Calculated properties

According to r2SCAN, TiTaS (Pmmn) has a net magnetic moment μ of 0.00 Bohr magnetons per atom.

At the LDA+SOC level, Fe₅Pb (P3̄m1) shows a net magnetic moment μ of 1.94 Bohr magnetons per atom.

At the r2SCAN level, Rb2NpSi3O9 (P63/m) shows a net magnetic moment μ of 0.20 Bohr magnetons per atom.

According to r²SCAN+rVV10, SrFeGe (P4/nmm) has a net magnetic moment μ of 0.00 Bohr magnetons per atom.

According to HSE06, AlBa₃N₃ (P6₃/m) has a net magnetic moment μ of 0.00 Bohr magnetons per atom.

According to r2SCAN, KY2CuO4 (P-3m1) has a net magnetic moment μ of 0.00 Bohr magnetons per atom.

According to BEEF-vdW, Al₂OSc₆ (Fm3̄m) has a net magnetic moment μ of 0.00 Bohr magnetons per atom.

According to r²SCAN+rVV10, a (112̄0) slab of AlB2-type chromium diboride (7.4 Å film) has a net magnetic moment μ of 0.39 Bohr magnetons per atom.

At the r²SCAN+U+rVV10 level, Br₆KNiRh (P312) shows a net magnetic moment μ of 0.22 Bohr magnetons per atom.

According to r2SCAN, InLiMg₆O₈ (Fm3̄m) has a net magnetic moment μ of 0.00 Bohr magnetons per atom.

According to r2SCAN, GaNi₂Pt₆ (C2/m) has a net magnetic moment μ of 0.30 Bohr magnetons per atom.

At the r²SCAN+rVV10 level, HfS₅Zn₃ (Pnma) shows a net magnetic moment μ of 0.00 Bohr magnetons per atom.

At the r²SCAN+D4 level, Al₂₀LaV₂ (Fd3̄m) shows a net magnetic moment μ of 0.00 Bohr magnetons per atom.

According to r2SCAN, Ti3Nb2Ga (P-3m1) has a net magnetic moment μ of 0.00 Bohr magnetons per atom.

At the r2SCAN level, PdSn₂Yb (Cmcm) shows a net magnetic moment μ of 0.00 Bohr magnetons per atom.

At the HSE06 level, EuInZn (Imm2) shows a net magnetic moment μ of 2.40 Bohr magnetons per atom. Experiment gives EuInZn (alloy, Imma) a saturation moment per atom of 2.333 μB (in a saturating field, 5 K, magnetisation).

At the LAK level, Co₂FeSi (Fm3̄m) (-3.6% uniaxial strain along [001]) shows a net magnetic moment μ of 1.50 Bohr magnetons per atom. Measurements on unstrained Co2FeSi (L2_1, Fm-3m) find a saturation moment per atom of 1.5 μB (5 K, bulk, prepared at 1000 C).

At the r²SCAN+rVV10 level, La₂O₅Re (I4/m) shows a net magnetic moment μ of 0.00 Bohr magnetons per atom.

According to r2SCAN, CMo₄Ta (P4/mmm) has a net magnetic moment μ of 0.00 Bohr magnetons per atom.

At the rVV10 level, C2CuN2Se2 (P21/c) (on the lattice of C2HgN2Se2) shows a net magnetic moment μ of 0.06 Bohr magnetons per atom.

At the r2SCAN level, HgNp₃O₁₂Tl₂ (C2/m) shows a net magnetic moment μ of 0.06 Bohr magnetons per atom.

At the r²SCAN+rVV10 level, Br₆NpZn (P3̄1m) shows a net magnetic moment μ of 0.00 Bohr magnetons per atom.

At the r²SCAN+rVV10 level, B₂MgO₆Sr₂ (C2/m) shows a net magnetic moment μ of 0.00 Bohr magnetons per atom.

According to r2SCAN, ZnScInSnO6 (R3) has a net magnetic moment μ of 0.00 Bohr magnetons per atom.